[rev-vdW-DF2] spinel cobalt chromite (space group Fd-3m, cubic): V/N = 10.2 Å3/atom; vs measured: volume 10.34 Å³/atom (diffraction)
[r²SCAN] cubic ScFe4In (space group F-43m, cubic): unscreened intraband plasma energy = 3.08 eV, ħω of the lowest plasmon = 14.38 eV, negative of the ratio of the real to the imaginary part of the permittivity at 633 nm = 0.25, fraction of incident sunlight absorbed by an opaque specimen = 39 %, daylight transmittance of a 10 nm film = 28 %, mean interband ε″ (800–2500 nm) = 53